Simulation summary

1. LaPO4 [P21/c, monoclinic]: Boltzmann equation in r2SCAN wave-like tunneling fraction of the lattice thermal conductivity at 300 K from the Boltzmann transport equation with r2SCAN 9.15 %, r2SCAN Boltzmann-transport lattice thermal conductivity anisotropy (highest/lowest direction) at 300 K 1.53, lattice thermal conductivity along the least conductive direction at 300 K (BTE, r2SCAN) 2.84 W/(m·K), mean fractional phonon linewidth ⟨Γ/ω⟩ at T = 300 K from r²SCAN 1.7 %, mean phonon thermal conductivity at 300 K calculated with the r2SCAN functional 3.45 W/(m·K); vs experiment: thermal conductivity 3.61 W/(m K) (polycrystal, 298 K, from thermal diffusivity)
2. ε-VO(PO4) [Cc, monoclinic]: Boltzmann equation in r2SCAN wave-like tunneling fraction of the lattice thermal conductivity at 300 K from the Boltzmann transport equation with r2SCAN 6.96 %, r2SCAN Boltzmann-transport lattice thermal conductivity anisotropy (highest/lowest direction) at 300 K 2.57, lattice thermal conductivity along the least conductive direction at 300 K (BTE, r2SCAN) 3.51 W/(m·K), mean fractional phonon linewidth ⟨Γ/ω⟩ at T = 300 K from r²SCAN 1.6 %, mean phonon thermal conductivity at 300 K calculated with the r2SCAN functional 5.36 W/(m·K)
3. gallium antimonide GaSb: Boltzmann equation in r2SCAN+rVV10 wave-like tunneling fraction of the lattice thermal conductivity at 300 K from the Boltzmann transport equation with r2SCAN 0.43 %, r2SCAN Boltzmann-transport lattice thermal conductivity anisotropy (highest/lowest direction) at 300 K 1.00, lattice thermal conductivity along the least conductive direction at 300 K (BTE, r2SCAN) 37.55 W/(m·K), r2SCAN BTE mode-averaged phonon linewidth normalized by frequency at 300 K 0.48 %, mean phonon thermal conductivity κph at 300 K calculated using r2SCAN with van der Waals corrections 37.55 W/(m·K); vs experiment: thermal conductivity 33 W/(m K) (zincblende, 298 K)
4. scheelite-type YAsO4 [I41/a]: Boltzmann equation in r2SCAN wave-like tunneling fraction of the lattice thermal conductivity at 300 K from the Boltzmann transport equation with r2SCAN 2.59 %, r2SCAN Boltzmann-transport lattice thermal conductivity anisotropy (highest/lowest direction) at 300 K 1.46, lattice thermal conductivity along the least conductive direction at 300 K (BTE, r2SCAN) 8.88 W/(m·K), r2SCAN BTE mode-averaged phonon linewidth normalized by frequency at 300 K 1.05 %, κl,avg (300 K, phonon BTE, r2SCAN) 11.62 W/(m·K), average lattice thermal conductivity at 300 K for a grain size of 20 nm (r2SCAN) 5.05 W/(m·K)
5. silver zinc indium sulfide AgZn2InS4 [I-42m, tetragonal]: Boltzmann equation in r2SCAN wave-like tunneling fraction of the lattice thermal conductivity at 300 K from the Boltzmann transport equation with r2SCAN 2.73 %, r2SCAN Boltzmann-transport lattice thermal conductivity anisotropy (highest/lowest direction) at 300 K 1.10, minimum over directions of the r2SCAN lattice thermal conductivity (LTC) at 300 K 3.54 W/(m·K), r2SCAN BTE mode-averaged phonon linewidth normalized by frequency at 300 K 1.43 %, κl,avg (300 K, phonon BTE, r2SCAN) 3.76 W/(m·K)
6. AgCuGa2Te2Se2 [C2, monoclinic]: Boltzmann equation in r2SCAN+rVV10 wave-like tunneling fraction of the lattice thermal conductivity at 300 K from the Boltzmann transport equation with r2SCAN 4.47 %, r2SCAN Boltzmann-transport lattice thermal conductivity anisotropy (highest/lowest direction) at 300 K 1.31, lattice thermal conductivity along the least conductive direction at 300 K (BTE, r2SCAN) 1.92 W/(m·K), r2SCAN BTE mode-averaged phonon linewidth normalized by frequency at 300 K 2.95 %, mean phonon thermal conductivity κph at 300 K calculated using r2SCAN with van der Waals corrections 2.21 W/(m·K)
7. cesium iron oxide Cs3FeO3 [P21/c, monoclinic]: Boltzmann equation in r2SCAN wave-like tunneling fraction of the lattice thermal conductivity at 300 K from the Boltzmann transport equation with r2SCAN 43.21 %, mean fractional phonon linewidth ⟨Γ/ω⟩ at T = 300 K from r²SCAN 6.4 %
8. calcium niobium oxide Ca3Nb2O8 [I41/a, tetragonal]: Boltzmann equation in r2SCAN wave-like tunneling fraction of the lattice thermal conductivity at 300 K from the Boltzmann transport equation with r2SCAN 44.00 %, mean fractional phonon linewidth ⟨Γ/ω⟩ at T = 300 K from r²SCAN 3.9 %
9. calcium tin oxide Ca2Sn3O8 [C2/m, monoclinic]: Boltzmann equation in r2SCAN wave-like tunneling fraction of the lattice thermal conductivity at 300 K from the Boltzmann transport equation with r2SCAN 2.56 %, r2SCAN Boltzmann-transport lattice thermal conductivity anisotropy (highest/lowest direction) at 300 K 1.75, minimum over directions of the r2SCAN lattice thermal conductivity (LTC) at 300 K 7.30 W/(m·K), r2SCAN BTE mode-averaged phonon linewidth normalized by frequency at 300 K 1.28 %, κl,avg (300 K, phonon BTE, r2SCAN) 10.52 W/(m·K)
10. Ti4Al2CO [P-3m1, trigonal]: Boltzmann equation in r2SCAN wave-like tunneling fraction of the lattice thermal conductivity at 300 K from the Boltzmann transport equation with r2SCAN 0.62 %, r2SCAN BTE mode-averaged phonon linewidth normalized by frequency at 300 K 0.54 %
11. indium tin telluride In2SnTe [I-42d, tetragonal]: Boltzmann equation in r2SCAN+rVV10 wave-like tunneling fraction of the lattice thermal conductivity at 300 K from the Boltzmann transport equation with r2SCAN 2.47 %, r2SCAN Boltzmann-transport lattice thermal conductivity anisotropy (highest/lowest direction) at 300 K 1.13, lattice thermal conductivity along the least conductive direction at 300 K (BTE, r2SCAN) 3.66 W/(m·K), r2SCAN BTE mode-averaged phonon linewidth normalized by frequency at 300 K 2.02 %, κl,avg (300 K, phonon BTE, r2SCAN) 3.97 W/(m·K)
12. Al2SbP [I-42d]: Boltzmann equation in r2SCAN+rVV10 wave-like tunneling fraction of the lattice thermal conductivity at 300 K from the Boltzmann transport equation with r2SCAN 0.47 %, r2SCAN Boltzmann-transport lattice thermal conductivity anisotropy (highest/lowest direction) at 300 K 1.08, lattice thermal conductivity along the least conductive direction at 300 K (BTE, r2SCAN) 30.18 W/(m·K), r2SCAN BTE mode-averaged phonon linewidth normalized by frequency at 300 K 0.41 %, κl,avg (300 K, phonon BTE, r2SCAN) 31.76 W/(m·K)
13. radium lutetium oxide Ra3Lu4O9 [R-3, rhombohedral]: Boltzmann equation in r2SCAN wave-like tunneling fraction of the lattice thermal conductivity at 300 K from the Boltzmann transport equation with r2SCAN 26.04 %, ratio of the largest to the smallest principal lattice thermal conductivity at 300 K calculated with r2SCAN 1.13, minimum over directions of the r2SCAN lattice thermal conductivity (LTC) at 300 K 1.75 W/(m·K), mean fractional phonon linewidth ⟨Γ/ω⟩ at T = 300 K from r²SCAN 4.3 %, κl,avg (300 K, phonon BTE, r2SCAN) 1.82 W/(m·K)
14. barium vanadium nitride Ba4VN4 [P-1, triclinic]: Boltzmann equation in r2SCAN+rVV10 wave-like tunneling fraction of the lattice thermal conductivity at 300 K from the Boltzmann transport equation with r2SCAN 17.55 %, r2SCAN Boltzmann-transport lattice thermal conductivity anisotropy (highest/lowest direction) at 300 K 1.46, lattice thermal conductivity along the least conductive direction at 300 K (BTE, r2SCAN) 1.04 W/(m·K), r2SCAN BTE mode-averaged phonon linewidth normalized by frequency at 300 K 3.06 %, κl,avg (300 K, phonon BTE, r2SCAN) 1.29 W/(m·K)
15. dysprosium gallium oxide Dy3GaO6 [Cmc21, orthorhombic]: Boltzmann equation in r2SCAN wave-like tunneling fraction of the lattice thermal conductivity at 300 K from the Boltzmann transport equation with r2SCAN 5.71 %, r2SCAN Boltzmann-transport lattice thermal conductivity anisotropy (highest/lowest direction) at 300 K 1.49, lattice thermal conductivity along the least conductive direction at 300 K (BTE, r2SCAN) 4.91 W/(m·K), r2SCAN BTE mode-averaged phonon linewidth normalized by frequency at 300 K 1.83 %, mean phonon thermal conductivity at 300 K calculated with the r2SCAN functional 6 W/(m·K)
16. thorium titanium oxide ThTi2O6 [C2/c, monoclinic]: Boltzmann equation in r2SCAN wave-like tunneling fraction of the lattice thermal conductivity at 300 K from the Boltzmann transport equation with r2SCAN 14.06 %, r2SCAN Boltzmann-transport lattice thermal conductivity anisotropy (highest/lowest direction) at 300 K 1.76, minimum over directions of the r2SCAN lattice thermal conductivity (LTC) at 300 K 3.18 W/(m·K), r2SCAN BTE mode-averaged phonon linewidth normalized by frequency at 300 K 3.03 %, κl,avg (300 K, phonon BTE, r2SCAN) 4.24 W/(m·K)
17. rocksalt SrO: Boltzmann equation in r2SCAN wave-like tunneling fraction of the lattice thermal conductivity at 300 K from the Boltzmann transport equation with r2SCAN 0.83 %, r2SCAN Boltzmann-transport lattice thermal conductivity anisotropy (highest/lowest direction) at 300 K 1.00, lattice thermal conductivity along the least conductive direction at 300 K (BTE, r2SCAN) 13.44 W/(m·K), r2SCAN BTE mode-averaged phonon linewidth normalized by frequency at 300 K 2.86 %, mean phonon thermal conductivity at 300 K calculated with the r2SCAN functional 13.4 W/(m·K); vs experiment: thermal conductivity 0.12 W/(cm K), or 12 W/(m K) (rocksalt, 298 K)
18. chalcopyrite BeSnP2: Boltzmann equation in r2SCAN wave-like tunneling fraction of the lattice thermal conductivity at 300 K from the Boltzmann transport equation with r2SCAN 0.38 %, ratio of the largest to the smallest principal lattice thermal conductivity at 300 K calculated with r2SCAN 1.12, minimum over directions of the r2SCAN lattice thermal conductivity (LTC) at 300 K 33.02 W/(m·K), mean fractional phonon linewidth ⟨Γ/ω⟩ at T = 300 K from r²SCAN 0.3 %, κl,avg (300 K, phonon BTE, r2SCAN) 35.64 W/(m·K)
19. beta-SeO2 [Pmc21]: Boltzmann equation in r2SCAN+rVV10 wave-like tunneling fraction of the lattice thermal conductivity at 300 K from the Boltzmann transport equation with r2SCAN 13.07 %, r2SCAN Boltzmann-transport lattice thermal conductivity anisotropy (highest/lowest direction) at 300 K 3.14, lattice thermal conductivity along the least conductive direction at 300 K (BTE, r2SCAN) 1.06 W/(m·K), r2SCAN BTE mode-averaged phonon linewidth normalized by frequency at 300 K 3.94 %, mean phonon thermal conductivity κph at 300 K calculated using r2SCAN with van der Waals corrections 1.9 W/(m·K)
20. ZnSc2O4 [Fd-3m]: Boltzmann equation in r2SCAN wave-like tunneling fraction of the lattice thermal conductivity at 300 K from the Boltzmann transport equation with r2SCAN 3.55 %, r2SCAN Boltzmann-transport lattice thermal conductivity anisotropy (highest/lowest direction) at 300 K 1.00, lattice thermal conductivity along the least conductive direction at 300 K (BTE, r2SCAN) 15.25 W/(m·K), mean fractional phonon linewidth ⟨Γ/ω⟩ at T = 300 K from r²SCAN 1.8 %, mean phonon thermal conductivity at 300 K calculated with the r2SCAN functional 15.25 W/(m·K)